First-principles data

NaN3 (space group R-3m)
functional: DFT-LDA
remark: without LO-TO splitting
highest-frequency Γ mode without LO–TO splitting: 2220 1/cm

ordered Mg<sub>0.125</sub>Cd<sub>0.875</sub>O (space group P3m1, #156)
functional: r2SCAN, at 0 K, by one route
P<sub>s</sub>: 63.5 μC/cm2

tetragonal MgH<sub>2</sub>
functional: revPBE
computed minimum direct band gap: 4.732 eV

TaTiSi<sub>2</sub> (space group R-3m, #166)
functional: DFT-LDA
density of states within about 0.2 eV of the Fermi energy: 0.611 states/eV per atom
Fermi-surface average of v<sub>F</sub>: 4.010 10⁵ m/s

rutile GeO2 (space group P42/mnm), -3.6% biaxial strain in the (001) plane
functional: SCAN
E<sub>strain</sub>: 37.49 meV per atom
mean in-plane stress σ<sub>∥</sub> (positive = tensile): -18.14 GPa

La2LuMnO6 (space group P21/c)
functional: DFT (PBE)
V/N: 13.7 Å³/atom

LaCa<sub>3</sub>Sb<sub>3</sub> (space group R3c, #161)
functional: r2SCAN+rVV10
V/N: 31.0 Å³/atom

NaOH (space group P4/nmm, #129)
functional: hybrid DFT (HSE06)
computed minimum vertical gap between the valence and conduction bands: 5.38 eV

Co<sub>2</sub>YSi<sub>2</sub> (space group I4/mmm, #139)
functional: derived from the RPA on formation and cohesion (on PBEsol's orbitals)
RPA heat of formation per unit mass: 1.422 kJ/g

fluorite-type VH<sub>2</sub>
functional: DFT (PBEsol)
intrinsic resistivity at 300 K: 12.0 uOhm cm

ordered Si<sub>2</sub>Sn<sub>0.5</sub>Ge<sub>0.5</sub>C (space group Pm, #6), 2:2 superlattice
functional: HSE03
computed E<sub>gap</sub>: 0.64 eV

rock-salt SrO (space group Fm-3m), +1% biaxial strain in the (111) plane
functional: PET-MAD-S 1.6+D3(BJ) (machine-learned potential)
V/N: 17.2 Å³/atom
experimental value: unstrained SrO (Fm-3m): volume 17.01 Å³/atom (diffraction)

ordered In<sub>0.75</sub>Al<sub>0.25</sub>N (space group R-3m, #166)
functional: DFT (PBEsol)
remark: without LO-TO splitting
highest-frequency Γ mode without LO–TO splitting: 605 1/cm

ReBaO<sub>3</sub>Cl<sub>3</sub> (space group Cm, #8)
functional: r2SCAN+rVV10
volumetric mass density: 4.58 g/cm³
cohesive energy E<sub>c</sub>: 4.86 eV per atom

NiKF<sub>2</sub> (space group P4/mmm, #123), start: HSE06
functional: G0W0@HSE06
QP energy gap E<sub>g</sub> from HSE06-based G0W0: 3.44 eV
spin-conserving E<sub>g</sub>^dir (G0W0/HSE06): 3.71 eV
splitting between majority- and minority-spin conduction band edges in HSE06-based G0W0: 0.00 eV
splitting between majority- and minority-spin valence band edges in HSE06-based G0W0: 0.00 eV

brucite MgH<sub>2</sub>O<sub>2</sub> (space group P-3m1, #164), free-standing 2D crystal, layer count 3
functional: PET-MAD-S 1.6+D3(BJ) (machine-learned potential)
cleavage energy E<sub>cl</sub>: 0.63 J m-2

RhHf<sub>3</sub>N (space group Cmcm, #63)
functional: DFT (r2SCAN)
volumetric mass density: 13.35 g/cm³
E<sub>hull</sub> (compound itself excluded from the hull): -2 meV per atom
cohesive energy E<sub>c</sub>: 7.09 eV per atom
Fermi-level density of states: 0.44 per eV per atom

skippenite (Bi<sub>2</sub>Se<sub>2</sub>Te), free-standing 2D crystal, 1 ML
functional: PBE+D3(BJ)
cleavage energy E<sub>cl</sub>: 0.42 J m-2

TiAsSe (space group C2/m)
functional: r2SCAN+rVV10
volumetric mass density: 6.32 g/cm³
E<sub>hull</sub> (compound itself excluded from the hull): 22 meV per atom
cohesive energy E<sub>c</sub>: 4.56 eV per atom
Fermi-level density of states: 0.04 per eV per atom

Nb<sub>6</sub>TiC (space group I4/mmm, #139)
functional: r2SCAN+rVV10
volumetric mass density: 7.86 g/cm³
E<sub>hull</sub> (compound itself excluded from the hull): 105 meV per atom
cohesive energy E<sub>c</sub>: 6.81 eV per atom
Fermi-level density of states: 1.04 per eV per atom

Al<sub>3</sub>BS<sub>6</sub> (space group P1, #1)
functional: time-dependent LDA
main peak position of the TDDFT energy-loss function: 19.1 eV

CaGeP<sub>2</sub>S<sub>6</sub> (space group P2<sub>1</sub>, #4), start: r²SCAN
functional: GW (G0W0@r2SCAN)
computed E<sub>gap</sub>: 3.41 eV

zincblende ZnS
functional: DFT (PBEsol)
V/N: 19.3 Å³/atom
experimental value: volume 19.78 Å³/atom (diffraction)

KHoTi2O6 (space group Pmc21)
functional: DFT (r2SCAN)
remark: without LO-TO splitting
highest-frequency Γ mode without LO–TO splitting: 825 1/cm

SnPdF<sub>6</sub> (space group Fm-3m, #225)
functional: DFT (r2SCAN)
volumetric mass density: 4.01 g/cm³
cohesive energy E<sub>c</sub>: 3.77 eV per atom

GaYN<sub>2</sub> (space group P-4m2, #115)
functional: WC
m<sub>h</sub>* (harmonic average over directions): 1.369 m0

bcc Ta
functional: DFT (r2SCAN)
C44: 78.70 GPa
unscreened plasma energy averaged over polarisation directions: 8.873 eV
ρ<sub>0λ</sub> averaged over transport directions: 4.326 10⁻¹⁶ Ω m²
Poisson's ratio from the Hill-averaged bulk and shear moduli: 0.350
speed of sound (longitudinal, polycrystalline): 4.194 km s⁻¹
transverse sound velocity v<sub>t</sub> of the polycrystalline aggregate: 2.014 km s⁻¹
experimental value: C44 83 GPa (single crystal), plasma energy 7.2 eV (295 K, Drude fit), Poisson's ratio 0.342 (bcc), longitudinal speed of sound 4100 m/s (bcc), transverse speed of sound 2.039 km/s (300 K, Hill average of single-crystal elastic constants)

tetragonal Ni<sub>2</sub>BaP<sub>4</sub>, wavelength: 633, thickness: 10
functional: DFT (PBEsol)
metric chroma (C*): 4
total solar absorptance of a smooth, flat surface: 53 %
daylight transmission through a film of thickness 10 nm: 34 %
photon-energy span of the hyperbolic band: 0.00 eV

zincblende InP
functional: DFT-LDA
B<sub>0</sub>: 71 GPa
experimental value: bulk modulus 71 GPa (cubic)

Ba2ZrHfO6 (space group P4/mmm)
functional: DFT (r2SCAN)
V/N: 14.7 Å³/atom

Yb2Si2O7 (space group C2/m)
functional: DFT (r2SCAN)
ΔE<sub>f</sub>: -3.30 eV per atom

Sn<sub>2</sub>AgNa<sub>3</sub>O<sub>6</sub> (space group C2/m, #12)
functional: DFT (r2SCAN)
B<sub>0</sub>: 99 GPa